AmS2I2 (P-1); r2SCAN+rVV10; ΔE_f: -1.01 eV per atom
triclinic (CH3Cl)2(Cl2) (P-1); rev-vdW-DF2; ΔE_f: -0.26 eV per atom
cubic cobalt diselenide (Pa-3); PBE+D3; ΔE_f: -0.36 eV per atom [experiment: formation enthalpy -105.5 kJ/mol (298.15 K, selected mean of calorimetric and electrochemical cell values)]
monoclinic Na2Au2PuSe4 (C2/m); r2SCAN meta-GGA; ΔE_f: -1.00 eV per atom
rhombohedral Rb3YCl6 (R-3); HSE06 hybrid DFT; ΔE_f: -2.31 eV per atom
Ga7Ge2 (P-31m); r2SCAN meta-GGA; ΔE_f: 0.24 eV per atom
tetragonal CuZn2MnS4 (I-42m); r2SCAN meta-GGA; ΔE_f: -0.81 eV per atom
monoclinic lutetium orthotantalate (P2/c); HSE06 hybrid DFT; ΔE_f: -3.35 eV per atom
Ba2NbF8 (Cm); r2SCAN meta-GGA; ΔE_f: -3.80 eV per atom
monoclinic Pd5Te2 (C2/c); r2SCAN meta-GGA; ΔE_f: -0.27 eV per atom
trigonal Pd2In3 (P-3m1); DFT (PBE); ΔE_f: -0.47 eV per atom [experiment: formation enthalpy -276.2 kJ/mol (powder, 320 K, liquid-tin solution calorimetry)]
monoclinic YAgS2 (C2); DFT (PBEsol); ΔE_f: -1.37 eV per atom
hexagonal Sc2O (P63mc); HSE06 hybrid DFT (remark: doubtful: it includes the strain energy of another functional's geometry); ΔE_f: -1.97 eV per atom
triclinic C16H12Ag2N8 (P-1); r2SCAN+rVV10; ΔE_f: 0.15 eV per atom
hexagonal Cr4GaAlC2 (P-6m2); r2SCAN meta-GGA; ΔE_f: -0.11 eV per atom
monoclinic C11H17NO (C2); r2SCAN+rVV10; ΔE_f: -0.15 eV per atom